First-principles data

- monoclinic Li₂CrVO₄ [No. 10]: harmonic phonons (r2SCAN+U, with PBEsol+U's Born charges) ratio of the lowest phonon gap's upper edge to its lower (1 if there is no gap) by r2SCAN+U 1, zero-point energy by r2SCAN+U 71.7 meV per atom, vibrational entropy at 298 K by r2SCAN+U 120.0 J/(mol K), harmonic heat capacity at 298 K by r2SCAN+U 148.8 J/(mol K)
- orthorhombic Li₅CuO₃ [No. 44]: r2SCAN+U, harmonic ratio of the lowest phonon gap's upper edge to its lower (1 if there is no gap) by r2SCAN+U 1, zero-point energy by r2SCAN+U 71.0 meV per atom, vibrational entropy at 298 K by r2SCAN+U 149.4 J/(mol K), harmonic heat capacity per volume at 298 K by r2SCAN+U 3.61 MJ/(m³·K)
- monoclinic MgMnSi₂O₆ [No. 15]: harmonic phonons (r2SCAN+U, with PBEsol+U's Born charges) ratio of the lowest phonon gap's upper edge to its lower (1 if there is no gap) by r2SCAN+U 1.03, zero-point energy by r2SCAN+U 87.7 meV per atom, vibrational entropy at 298 K by r2SCAN+U 155 J/(mol K), harmonic heat capacity at 298 K by r2SCAN+U 166 J/(mol K)
- tetragonal MgBeTe₂ [No. 122]: r2SCAN+U, harmonic ratio of the lowest phonon gap's upper edge to its lower (1 if there is no gap) by r2SCAN+U 1.62, zero-point energy by r2SCAN+U 39.2 meV per atom, vibrational entropy at 298 K by r2SCAN+U 129.2 J/(mol K)
- monoclinic CuAlF₅ [No. 15]: harmonic phonons (r2SCAN+U, with PBEsol+U's Born charges) ratio of the lowest phonon gap's upper edge to its lower (1 if there is no gap) by r2SCAN+U 1, zero-point energy by r2SCAN+U 62.4 meV per atom, vibrational entropy at 298 K by r2SCAN+U 144.9 J/(mol K), harmonic heat capacity at 298 K by r2SCAN+U 137.2 J/(mol K)
- Li3CrF6 [Pna21]: harmonic phonons (r2SCAN+U, with PBEsol+U's Born charges) ratio of the lowest phonon gap's upper edge to its lower (1 if there is no gap) by r2SCAN+U 1, zero-point energy by r2SCAN+U 60.8 meV per atom, vibrational entropy at 298 K by r2SCAN+U 194 J/(mol K), harmonic heat capacity at 298 K by r2SCAN+U 200 J/(mol K)
- tetragonal CrF₂ [No. 136]: harmonic phonons (r2SCAN+U, with PBEsol+U's Born charges) ratio of the lowest phonon gap's upper edge to its lower (1 if there is no gap) by r2SCAN+U 1.18, zero-point energy by r2SCAN+U 48.5 meV per atom, vibrational entropy at 298 K by r2SCAN+U 78.0 J/(mol K), harmonic heat capacity at 298 K by r2SCAN+U 63.9 J/(mol K); vs measured: CrF2 (P21/c): heat capacity 64.77 J/(mol K) (298.15 K, low-temperature calorimetry); CrF2 (monoclinic, P21/c): standard entropy 84 J/(mol K)
- cubic NaLuCu₆O₈ [No. 200]: harmonic phonons (r2SCAN+U, with PBEsol+U's Born charges) ratio of the lowest phonon gap's upper edge to its lower (1 if there is no gap) by r2SCAN+U 1, zero-point energy by r2SCAN+U 59.7 meV per atom, vibrational entropy at 298 K by r2SCAN+U 326 J/(mol K), harmonic heat capacity at 298 K by r2SCAN+U 320 J/(mol K)
- monoclinic CaV₂O₄ [No. 13]: harmonic phonons (r2SCAN+U, with PBEsol+U's Born charges) ratio of the lowest phonon gap's upper edge to its lower (1 if there is no gap) by r2SCAN+U 1, zero-point energy by r2SCAN+U 68.1 meV per atom, vibrational entropy at 298 K by r2SCAN+U 116.9 J/(mol K), harmonic heat capacity at 298 K by r2SCAN+U 133.0 J/(mol K)
- ringwoodite (Mg₂SiO₄): r2SCAN+U, harmonic ratio of the lowest phonon gap's upper edge to its lower (1 if there is no gap) by r2SCAN+U 1.26, zero-point energy by r2SCAN+U 89.4 meV per atom, vibrational entropy at 298 K by r2SCAN+U 81.9 J/(mol K); vs measured: standard entropy 82.67 J/(mol K) (298 K, thermal relaxation calorimetry)
- orthorhombic BaPr₂NiO₅ [No. 71], element: Ba: harmonic phonons (r2SCAN+U, with PBEsol+U's Born charges) ratio of the lowest phonon gap's upper edge to its lower (1 if there is no gap) by r2SCAN+U 1.21, zero-point energy by r2SCAN+U 48.6 meV per atom, vibrational entropy at 298 K by r2SCAN+U 238.5 J/(mol K), harmonic heat capacity at 298 K by r2SCAN+U 191.7 J/(mol K), mean frequency of Ba's vibrations by r2SCAN+U 78 cm⁻¹, mean force constant of Ba by r2SCAN+U 65 N/m
- cubic Ni₂SiO₄ [No. 227]: harmonic phonons (r2SCAN+U, with PBEsol+U's Born charges) ratio of the lowest phonon gap's upper edge to its lower (1 if there is no gap) by r2SCAN+U 1.03, zero-point energy by r2SCAN+U 81.8 meV per atom, vibrational entropy at 298 K by r2SCAN+U 100.8 J/(mol K), harmonic heat capacity at 298 K by r2SCAN+U 120.4 J/(mol K); vs measured: heat capacity 120.8 J/(mol K) (298.15 K, evaluated compilation); Ni2SiO4 (olivine, Pnma): standard entropy 128 J/(mol K) (298 K, adiabatic calorimetry)